{"formula": "Ti3W3Au2", "sg": "R32", "xc": "PBEsol+DMFT", "remark": "doubtful: differences from other cells or methods may come from unequal k-meshes, smearings or other settings", "electronic heat capacity coefficient γ [mJ/(mol K²)]": 20.832}
{"formula": "D024 Al3Dy", "xc": "r2SCAN, harmonic", "ratio of the lowest phonon gap's upper edge to its lower (1 if there is no gap) by r2SCAN": 1.03, "zero-point energy by r2SCAN [meV per atom]": 38.9, "vibrational entropy at 298 K by r2SCAN [J/(mol K)]": 111.2}
{"formula": "GaMg2Sr2", "sg": "C2/c", "xc": "r2SCAN", "energy above hull [meV/atom]": 64, "cohesive energy [eV/atom]": 2.18, "states at Fermi level [per eV per atom]": 0.57, "unenhanced Sommerfeld coefficient [mJ/(mol K²)]": 6.70, "density [g/cm³]": 3.15}
{"formula": "GeSiSeS glass (atomic ratio Ge:Si:Se:S = 25:8:33:34)", "xc": "r2SCAN+rVV10", "remark": "a learned potential made the glass", "vibrational entropy at 300 K [k_B per atom]": 4.08, "zero-point energy [meV/atom]": 38.8}
{"formula": "WGd2O6", "sg": "P212121", "xc": "r2SCAN", "isochoric heat capacity (50 K) [J/(mol K)]": 35.1, "isochoric heat capacity (100 K) [J/(mol K)]": 80.1, "isochoric heat capacity (200 K) [J/(mol K)]": 141.3, "isochoric heat capacity (298 K) [J/(mol K)]": 173.7, "isochoric heat capacity (600 K) [J/(mol K)]": 208.8, "isochoric heat capacity (1000 K) [J/(mol K)]": 218.7}
{"formula": "W2Ti3N6", "sg": "R-3m", "xc": "r2SCAN+rVV10, harmonic", "ratio of the lowest phonon gap's upper edge to its lower (1 if there is no gap) by r2SCAN": 1.21, "zero-point energy by r2SCAN [meV per atom]": 72.5, "vibrational entropy at 298 K by r2SCAN [J/(mol K)]": 186}
{"formula": "ZrGeTe", "sg": "P4/nmm", "xc": "PBEsol", "lowest optical phonon at the zone centre (negative if imaginary) [cm⁻¹]": 94.08, "mean linear thermal expansion coefficient at 300 K [10⁻⁶/K]": 10.72, "mean Grüneisen parameter at 300 K": 1.710, "heat capacity at constant pressure at 300 K [J/(mol K)]": 72.36, "entropy at 298.15 K [J/(mol K)]": 101.58}
{"formula": "Cu2HgSnTe2S2", "sg": "C2", "xc": "r2SCAN+rVV10", "isochoric heat capacity (50 K) [J/(mol K)]": 83.2, "isochoric heat capacity (100 K) [J/(mol K)]": 139.2, "isochoric heat capacity (200 K) [J/(mol K)]": 178.4, "isochoric heat capacity (298 K) [J/(mol K)]": 189.6, "isochoric heat capacity (600 K) [J/(mol K)]": 196.8, "isochoric heat capacity (1000 K) [J/(mol K)]": 198.4}
{"formula": "Pt2PdY", "sg": "P4/mmm", "xc": "r2SCAN", "energy above hull [meV/atom]": 0.0, "cohesive energy [eV/atom]": 5.91, "states at Fermi level [per eV per atom]": 0.61, "unenhanced Sommerfeld coefficient [mJ/(mol K²)]": 5.72, "density [g/cm³]": 14.14, "formation energy with spin-orbit coupling [eV/atom]": -0.977}
{"formula": "ZnCo5Mn6", "sg": "Cmmm", "xc": "r2SCAN", "energy above hull [meV/atom]": 51, "cohesive energy [eV/atom]": 3.84, "states at Fermi level [per eV per atom]": 0.57, "unenhanced Sommerfeld coefficient [mJ/(mol K²)]": 16.2, "density [g/cm³]": 7.82}
{"formula": "NbO", "sg": "Pm-3m", "xc": "r2SCAN", "isochoric heat capacity (50 K) [J/(mol K)]": 4.8, "isochoric heat capacity (100 K) [J/(mol K)]": 17.2, "isochoric heat capacity (200 K) [J/(mol K)]": 32.4, "isochoric heat capacity (298 K) [J/(mol K)]": 40.0, "isochoric heat capacity (600 K) [J/(mol K)]": 47.0, "isochoric heat capacity (1000 K) [J/(mol K)]": 48.8, "measured": "heat capacity 41.112 J/(mol K) (NaCl type with ordered vacancies, 298.15 K, from fit to enthalpy data measured at 420-1702 K)"}
{"formula": "Ti2VRh5", "sg": "Pbam", "xc": "r2SCAN", "energy above hull [meV/atom]": 0.0, "cohesive energy [eV/atom]": 5.87, "states at Fermi level [per eV per atom]": 0.53, "unenhanced Sommerfeld coefficient [mJ/(mol K²)]": 10.08, "density [g/cm³]": 9.75}
{"formula": "AlCr2C MAX phase", "sg": "P63/mmc", "case": "u: 3.0, j: 0.48, double counting: fixed, bands: pbesol, kelvin: 600", "xc": "PBEsol+DMFT at 600 K with U = 3 eV, J = 0.48 eV and a fixed double counting, paramagnetic", "paramagnet's gap by DMFT [eV]": 0.0, "mass enhancement by DMFT": 1.19, "electronic heat capacity coefficient γ by DMFT, per formula unit [mJ/(mol K²)]": 8.5, "paramagnet's largest lasting local moment along one axis by DMFT [μB]": 0.21, "largest instantaneous local moment along one axis by DMFT [μB]": 1.793, "measured": "AlCr2C (MAX phase, P63/mmc): Sommerfeld coefficient 16.2 mJ/(mol K²) (low-temperature heat capacity); AlCr2C (P63/mmc): band gap 0 eV (a metal, no gap)"}
{"formula": "V2TaN", "sg": "C2/m", "xc": "PBEsol+DMFT", "electronic heat capacity coefficient γ [mJ/(mol K²)]": 6.868}
{"formula": "MgLi2Si", "sg": "P-43m", "xc": "r2SCAN, quasi-harmonic to first order, at constant pressure, with the electrons' part, if any", "heat capacity at constant pressure at 300 K by r2SCAN [J/(mol K)]": 90.4}
{"formula": "Ba2LaNbO6", "sg": "R-3", "xc": "r2SCAN", "isochoric heat capacity (50 K) [J/(mol K)]": 63, "isochoric heat capacity (100 K) [J/(mol K)]": 122, "isochoric heat capacity (200 K) [J/(mol K)]": 185, "isochoric heat capacity (298 K) [J/(mol K)]": 212, "isochoric heat capacity (600 K) [J/(mol K)]": 238, "isochoric heat capacity (1000 K) [J/(mol K)]": 245}
{"formula": "Ag6GeO8Se", "sg": "I41/amd", "xc": "r2SCAN", "vibrational entropy (50 K) [J/(mol K)]": 74, "vibrational entropy (100 K) [J/(mol K)]": 184, "vibrational entropy (200 K) [J/(mol K)]": 352, "vibrational entropy (298 K) [J/(mol K)]": 474, "vibrational entropy (600 K) [J/(mol K)]": 722, "vibrational entropy (1000 K) [J/(mol K)]": 917}
{"formula": "Ni4Ca7Si13", "sg": "P4/m", "xc": "r2SCAN", "energy above hull [meV/atom]": 109, "cohesive energy [eV/atom]": 4.37, "states at Fermi level [per eV per atom]": 0.35, "unenhanced Sommerfeld coefficient [mJ/(mol K²)]": 19.9, "density [g/cm³]": 3.48}
{"formula": "Mg2Rh2As", "sg": "P4/mbm", "xc": "r2SCAN", "energy above hull [meV/atom]": 109, "cohesive energy [eV/atom]": 3.97, "states at Fermi level [per eV per atom]": 0.45, "unenhanced Sommerfeld coefficient [mJ/(mol K²)]": 5.25, "density [g/cm³]": 6.60}
{"formula": "PdGeTeS2", "sg": "C2/m", "xc": "r2SCAN+rVV10", "vibrational entropy (50 K) [J/(mol K)]": 22.5, "vibrational entropy (100 K) [J/(mol K)]": 60.0, "vibrational entropy (200 K) [J/(mol K)]": 121.5, "vibrational entropy (298 K) [J/(mol K)]": 165.0, "vibrational entropy (600 K) [J/(mol K)]": 248.0, "vibrational entropy (1000 K) [J/(mol K)]": 310.5}
{"formula": "Pd15ZrY4", "sg": "P4/mmm", "xc": "r2SCAN", "energy above hull [meV/atom]": 0.0, "cohesive energy [eV/atom]": 5.07, "states at Fermi level [per eV per atom]": 0.27, "unenhanced Sommerfeld coefficient [mJ/(mol K²)]": 12.6, "density [g/cm³]": 10.03}
{"formula": "MgCrVP2O8F2", "sg": "P-1", "xc": "r2SCAN+U", "vibrational entropy (50 K) [J/(mol K)]": 10, "vibrational entropy (100 K) [J/(mol K)]": 46, "vibrational entropy (200 K) [J/(mol K)]": 141, "vibrational entropy (298 K) [J/(mol K)]": 230, "vibrational entropy (600 K) [J/(mol K)]": 434, "vibrational entropy (1000 K) [J/(mol K)]": 609}
{"formula": "FeNbP", "sg": "P21/m", "xc": "r2SCAN", "energy above hull [meV/atom]": 31, "cohesive energy [eV/atom]": 5.58, "states at Fermi level [per eV per atom]": 0.41, "unenhanced Sommerfeld coefficient [mJ/(mol K²)]": 2.88, "density [g/cm³]": 7.72}
{"formula": "Si29.6Mg7O57.7N5.7 glass", "xc": "r2SCAN+rVV10", "remark": "a learned potential made the glass", "vibrational entropy at 300 K [k_B per atom]": 1.68, "zero-point energy [meV/atom]": 101}